- YNiIrSi$_{2}$ (I$\bar{4}$m2): r2SCAN Bader partial charge averaged over Y sites 1.75 e, Bader partial charge averaged over Ni sites -0.29 e, Bader partial charge averaged over Ir sites -2.07 e, Bader partial charge averaged over Si sites 0.30 e
- GdSc$_{22}$CrTe$_{12}$S$_{24}$ (Pmm2): r²SCAN+rVV10 bulk modulus 56 GPa
- KSbSe$_{2}$ (R$\bar{3}$m): r2SCAN (remark: without LO-TO splitting) highest phonon wavenumber at q = 0 (without LO–TO splitting) 183 cm-1
- Hg$_{3}$Sn$_{2}$Se$_{2}$Te$_{3}$ (R3m): r2SCAN DOS within ~0.2 eV of E$_{F}$ 0.276 states/eV per atom
- Sc$_{3}$Pd$_{4}$Ge$_{4}$ (Immm): r2SCAN closest Pd–Ge contact distance 2.47 Å, closest Sc–Ge contact distance 2.91 Å
- ordered Ba$_{1.5}$Sr$_{1.5}$Sn$_{0.5}$Ge$_{1.5}$Pb (C2): r²SCAN+SOC DOS within ~0.4 eV of E$_{F}$ 0.367 states/eV per atom
- AuInSe$_{2}$ (I$\bar{4}$2m): r²SCAN+rVV10 and r²SCAN (remark: signs depend on the cell's orientation) piezoelectric stress coefficient e$_{14}$ -0.01 C/m², piezoelectric stress coefficient e$_{36}$ -0.04 C/m²
- 3R-ZrCl$_{2}$: r²SCAN and r²SCAN+rVV10 (remark: signs depend on the cell's orientation) lattice-mediated part of the Pockels coefficient r$_{22}$ -0.48 pm/V, lattice-mediated part of the Pockels coefficient r$_{33}$ -0.05 pm/V, lattice-mediated part of the Pockels coefficient r$_{51}$ -0.02 pm/V, lattice-mediated part of the Pockels coefficient r$_{13}$ 0.00 pm/V
- SrO$_{3}$ (Aea2): r2SCAN (remark: signs depend on the cell's orientation) lattice-mediated part of the Pockels coefficient r$_{33}$ 0.99 pm/V, lattice-mediated part of the Pockels coefficient r$_{51}$ -2.37 pm/V, lattice-mediated part of the Pockels coefficient r$_{42}$ -0.75 pm/V, lattice-mediated part of the Pockels coefficient r$_{23}$ -0.50 pm/V, lattice-mediated part of the Pockels coefficient r$_{13}$ -0.58 pm/V
- Ca$_{2}$Ta$_{2}$O$_{7}$ (C2/m), p-type carriers: HSE06 with spin–orbit coupling 900 K Seebeck coefficient when doped to 1e+18 carriers per cubic centimeter 860 uV/K, 900 K Seebeck coefficient when doped to 1e+19 carriers per cubic centimeter 662 uV/K, 900 K Seebeck coefficient when doped to 1e+20 carriers per cubic centimeter 464 uV/K, 900 K Seebeck coefficient when doped to 1e+21 carriers per cubic centimeter 271 uV/K
- SmIrIn2 (Cmcm): r2SCAN samarium 5d density of states at the Fermi energy per eV per samarium atom 0.77, iridium 5d density of states at the Fermi energy per eV per iridium atom 0.41, indium 5s density of states at the Fermi energy per eV per indium atom 0.049, indium 5p density of states at the Fermi energy per eV per indium atom 0.43
- K$_{4}$As$_{2}$O$_{7}$ (C2/c): r2SCAN ΔE$_{hull}$ 0.0 meV per atom, atomisation energy per atom 4.06 eV atom⁻¹, crystal density 2.91 g cm⁻³
- SrGa$_{4}$Se$_{7}$ (C2/c): PBEsol orientationally averaged effective hole mass (harmonic average) 1.003 m_0, Hill-averaged shear modulus G$_{H}$ 14.28 GPa, E$_{VRH}$ 37.14 GPa, polycrystalline Poisson's ratio ν (Hill average) 0.301, polycrystalline longitudinal sound velocity 3.300 km/s
- KVO$_{3}$ (Pbcm): HSE06 calculated E$_{g}$^dir 4.82 eV, crystal density 2.81 g cm⁻³, energy relative to the most stable decomposition products 6 meV per atom; vs experiment: band gap = 3.1 eV (powder, 295 K, diffuse reflectance), density = 2.848 g/cm³ (orthorhombic, calculated from measured cell, X-ray density)
- Sr$_{2}$BN$_{2}$Cl (Pnma): HSE06 calculated E$_{g}$^dir 4.05 eV
- LaYNi$_{2}$Ge$_{4}$ (Amm2), +0.75% biaxial strain in the (001) plane: BLYP DOS within ~0.2 eV of E$_{F}$ 0.456 states/eV per atom
- Ti$_{4}$AlSnC$_{2}$ (P$\bar{6}$m2): r²SCAN+SOC calculated bandgap energy 0.00 eV
- ordered ZnSe$_{0.8}$S$_{0.2}$ (R3m), point defect v$_{\mathrm{Zn}}^{×}$, site 3a at 0 0 0.2, Zn-rich: r2SCAN unrelaxed E$_{form}$ 3.87 eV, ΔM$_{tot}$ 0.0 Bohr magnetons
- In7AlAs8 (F-43m), interstitial P: the study of a defect (r²SCAN+rVV10, against HSE06's band edges) E$_{f}$(defect) at E$_{F}$ = (E$_{V}$ + E$_{C}$)/2 for the most favorable chemical potentials 2.83 eV, formation energy of the interstitial with the Fermi level at midgap, referenced to the pure element 2.58 eV
- Ni$_{6}$(P$_{3}$O$_{10}$)(P$_{2}$O$_{7}$)$_{2}$ (P2$_{1}$/m): r²SCAN+U enthalpy of formation -2.07 eV atom⁻¹
- Ba10Sb4O3 (I4/mmm): r2SCAN modulus of elasticity in shear 21 GPa, modulus of elasticity 54 GPa
- Ba$_{2}$Au$_{3}$Zn$_{4}$Bi (P$\bar{4}$m2): r2SCAN maximum ρλ over the transport axes 96.5 ×10⁻¹⁶ Ω m²
- Mn3AuN (P-4m2, #115), (110) in-plane biaxial strain of +1.5%: r2SCAN reflectance at 589 nm 47.16 %, refractive index at 589 nm 2.547, imaginary refractive index (589 nm) 2.589, refractive index at 193 nm 1.670, imaginary refractive index (193 nm) 1.871
- Na$_{5}$MnO$_{4}$ (Pmn2$_{1}$): r²SCAN+U ΔE$_{hull}$ 21 meV per atom, crystal density 2.91 g cm⁻³
- HfTi$_{2}$B$_{4}$ (Immm): r2SCAN mean atomic volume 10.3 Å^3/atom
- TiCo$_{6}$P$_{4}$ (P$\bar{6}$m2): r2SCAN (remark: metallic, and in good metals electrons carry most of the heat) Pugh's ratio B/G 2.21, speed of longitudinal sound waves 7.23 km/s, transverse elastic wave velocity v$_{t}$ 3.84 km/s, mean sound velocity v$_{m}$ 4.29 km/s, characteristic Debye temperature Θ 574 K, minimum lattice contribution to the thermal conductivity 1.7 W/m·K
- Ti$_{4}$FeCo$_{3}$ (P4/mmm): r²SCAN with spin–orbit coupling magnetocrystalline anisotropy energy per unit volume -0.012 MJ/m³, spin magnetization 0.30 T
- Sr$_{2}$Mn(CO$_{3}$)F$_{5}$ (P2$_{1}$/c): r²SCAN+U crystal density 3.96 g cm⁻³, energy relative to the most stable decomposition products 10 meV per atom
- Zr$_{3}$Ru$_{4}$Sb (R$\bar{3}$m): r2SCAN saturation magnetization 0.071 T, spin polarization P at the Fermi energy 85 %
- Sr2CoO4 (Cmce): r²SCAN+U Curie–Weiss temperature 290 K
- Ba$_{2}$Sn$_{3}$O$_{8}$ (C2/m), at 600 K: r2SCAN lattice thermal conductivity κ$_{L}$ of an individual 100 nm crystallite along the a axis 1.9 W/m·K, phonon thermal conductivity in the b direction inside one 100 nm grain 2.5 W/m·K, grain-interior phonon thermal conductivity parallel to c at 100 nm grain size 2.9 W/m·K
- BiCu$_{3}$S$_{4}$ (Pmn2$_{1}$): r2SCAN bismuth 6s density of states at the Fermi energy per eV per bismuth atom 0.26, bismuth 6p density of states at the Fermi energy per eV per bismuth atom 0.10, copper 3d density of states at the Fermi energy per eV per copper atom 0.67, sulfur 3p density of states at the Fermi energy per eV per sulfur atom 0.91